Q: What does DFT (r2SCAN) give for MgSeO3·2H2O in P21/c, no. 14?
A: The calculated band gap is 5.34 eV.

Q: What does HISS+SOC give for AgZr3 in P-6m2, no. 187?
A: The calculated band gap is 0.00 eV.

Q: What does hybrid DFT (HSE06) give for wurtzite GaP in P63mc?
A: The calculated band gap is 2.21 eV.
Measurements on GaP (P63mc) find a band gap of 2.19 eV (nanostructure, film, 10 K, photoluminescence excitation).

Task: estimate the TPSS result for Ti3Si in Pmmn, no. 59.
Answer: calculated band gap 0.00 eV

Q: What does hybrid DFT (HSE06) give for AgZnCo2F8 in Cmmm, no. 65?
A: The calculated band gap is 1.21 eV.

Task: estimate the vdW-DF3-opt1 result for Ba3MoO6 in R-3, no. 148.
Answer: calculated band gap 2.41 eV

Task: estimate the DFT (r2SCAN) result for BiTiTeO6 in P-31c, no. 163.
Answer: calculated band gap 0.09 eV

Task: estimate the PBEsol+D3 result for Rb4Br2IClF4 in Amm2, no. 38 (with the lattice vectors of Cs4Br2IClF4).
Answer: calculated band gap 2.24 eV

Task: estimate the hybrid DFT (HSE06) result for Ca2YGa3 in P4/mmm.
Answer: calculated band gap 0.00 eV

Q: What does hybrid DFT (HSE06) give for InGaAsP in R3m, no. 160?
A: The calculated band gap is 0.71 eV.

Task: estimate the revTPSS result for Mg4Al3GaS10 in Cm, no. 8.
Answer: calculated band gap 1.86 eV

Task: estimate the hybrid DFT (HSE06) result for Ca2Ir3O8 in C2/m, no. 12.
Answer: calculated band gap 1.45 eV

Task: estimate the HISS result for In2Ga2STe3 in P3m1 (+3% biaxial strain in the (0001) plane, other dimensions held).
Answer: calculated band gap 0.92 eV

Q: What does hybrid DFT (HSE06) give for Sn3Te4 in R-3m, no. 166?
A: The calculated band gap is 0.00 eV.

Task: estimate the DFT (r2SCAN) result for Ti3Ag in Pm-3n.
Answer: calculated band gap 0.00 eV

Task: estimate the hybrid DFT (HSE06) result for C12H22CdCl2N4S2 in P-1, no. 2.
Answer: calculated band gap 5.00 eV